SnHgAg2S4 (#121), Vac_Sn defect, in the growth that favours it most
functional: r2SCAN+rVV10 with HSE06 band edges
remark: further charges may be stable
formation energy at the VBM for charge state +2: 1.00 eV
formation energy at the VBM for charge state +1: 1.63 eV
formation energy at the VBM for charge state 0: 2.17 eV
formation energy at the VBM for charge state -1: 3.15 eV
formation energy at the VBM for charge state -2: 4.24 eV

UInCl4 (#15)
functional: r2SCAN+U
distance to the convex hull: 55 meV atom⁻¹
volumetric mass density: 4.13 g/cm^3

calcium metaniobate (#60)
functional: BLYP
formation energy: -3.04 eV atom⁻¹
experimental value: formation enthalpy = -2664 kJ/mol, or -3.068 eV/atom (powder, 298.15 K)

ZnPt2 (#62)
functional: DFT (r2SCAN)
density of electronic states at εF: 0.48 per eV per atom

tricalcium tungstate (#12)
functional: PET-MAD-S 1.6+D3(BJ) (machine-learned potential)
remark: without LO-TO splitting
ω_max(Γ): 831 cm^-1
experimental value: Ca3WO6 (P21/c): highest zone-centre phonon = 811 cm⁻¹ (powder, Raman)

Fr2SiCl6 (#225), I_Cl defect, 1 in 24
functional: r2SCAN0
theoretical largest energy gap near the Fermi level: 4.738 eV
theoretical gap between the highest occupied and lowest unoccupied levels: 4.738 eV

Zn2Rh4FeHf (#123)
functional: DFT (r2SCAN)
net spin moment: 0.54 μB/atom

Sn2Mo (#180)
functional: DFT (r2SCAN)
worst-axis resistivity scaling figure of merit ρ0 × λ: 61.9 ×10⁻¹⁶ Ω m²

LiFe(O2)2 (P42/n)
functional: hybrid DFT (HSE06)
theoretical smallest direct gap: 3.29 eV
volumetric mass density: 2.59 g/cm^3

Na3BP2 (P21/c), P vacancy, site 4e at 0.45 0.06 0.73
functional: DD-RSH-CAM
remark: further charges may be stable
(+1/0) level relative to the valence band maximum: 2.25 eV
(+1/0) level's depth below the conduction band minimum: 1.02 eV
(0/−1) level relative to the valence band maximum: 2.79 eV
(0/−1) level's depth below the conduction band minimum: 0.49 eV
(−1/−2) level relative to the valence band maximum: 3.18 eV
(−1/−2) level's depth below the conduction band minimum: 0.09 eV

Ga3Ni2Eu (#63)
functional: DFT (r2SCAN)
formation energy: -0.55 eV atom⁻¹

calcium tellurate (#13)
functional: G0W0+BSE
binding energy Eb of the lowest-energy direct exciton: 1.012 eV
index of refraction at 589 nm (excitons included): 1.861

PrK2Cl5 (#62)
functional: r2SCAN+rVV10
cell volume per atom: 27.1 Å^3/atom

MnAgO2 (#12), -1% biaxial strain in the (100) plane
functional: HISS
remark: not the ground state
theoretical bandgap energy: 2.80 eV
experimental value: unstrained MnAgO2 (C2/m): band gap = 1.43 eV (powder, indirect optical transition)

Al5Zn3Ca2 (#72)
functional: DFT (r2SCAN)
cell volume per atom: 19.4 Å^3/atom

arsenic(II) sulfide (#60)
functional: r2SCAN+D4
energy barrier for interlayer sliding: 4.79 meV/Å²

ordered InP0.4As0.2Sb0.4(100) slab (#44), 8.7 Å film
functional: SG4
surface electron affinity: 3.78 eV

Ag2AuSiSe4(100) slab (#121), 5.8 Å film
functional: DFT-PBEsol
density of states within about 0.2 eV of the Fermi energy: 0.776 states/eV per atom

Ga3ZnPt4Ba2 (#115)
functional: DFT (r2SCAN)
Zn NQCC (absolute value): 9.05 MHz
Zn NQR frequency ν_NQR (highest line): 2.72 MHz

NbTl2SCl5 (#107)
functional: r2SCAN+rVV10
average Bader charge of Tl: 0.79 e
average Bader charge of Nb: 2.28 e
average Bader charge of S: -0.73 e
average Bader charge of Cl: -0.63 e

NpSc2Rb2Te6 (#12)
functional: r2SCAN+rVV10
E(VB) − E(VB−1) in the spin channel of the valence-band maximum: 0.00 eV

Ag2GeS3 (100) [Cmc2_1]/AlP (110) [F-43m] junction
functional: r2SCAN+rVV10
W_sep: 0.71 J m⁻²
shortest nearest-neighbour distance across the interface: 2.11 Å
potential step due to the interface dipole: -0.14 eV

EuPSe3 (#14)
functional: r2SCAN+U
mean Eu spin magnetic moment including the spin polarization it induces: 6.98 Bohr magnetons

BiLa3Se2 (#164)
functional: DFT (r2SCAN)
volumetric mass density: 6.96 g/cm^3
energy relative to competing phases: 21 meV atom⁻¹
cohesive energy (E_coh): 5.11 eV atom⁻¹
electronic density of states at the Fermi level N(EF): 0.47 per eV per atom

SBr (#41)
functional: HSE06+D3
lowest zone-centre optic mode frequency (negative when imaginary): 16.58 cm^-1

Mg2RuSi2 (C2/m)
functional: DFT (r2SCAN)
K0: 101 GPa

MgBi2ZrO6 (R-3)
functional: DD-RSH-CAM
theoretical direct band gap: 4.538 eV

Pd2Ni (#62), double counting: fixed, bands: pbesol, kelvin: 300
functional: PBEsol+DMFT at 300 K with a fixed double counting
magnetic-ion contribution to the states at the poorer edge of the DMFT gap (0 if there is no gap or a wide band sets it): 0.00 %

PbHg5S2Te4 (P3m1)
functional: CAM-B3LYP
theoretical direct band gap: 1.993 eV

amorphous TiO2-Al2O3-HfO2 (32.3 mol% HfO2 and 19.8 mol% Al2O3, balance TiO2)
functional: r2SCAN+rVV10
remark: a learned potential made the glass
high-frequency dielectric constant: 4.36
zero-frequency dielectric constant: 18.0

SnBeAg2Se4 (#121)
functional: hybrid DFT (HSE06)
assured valence-band density of states effective mass at the HSE06 level: 0.42 m₀

Zn2HfMg (#225)
functional: DFT-PBEsol
K0: 93 GPa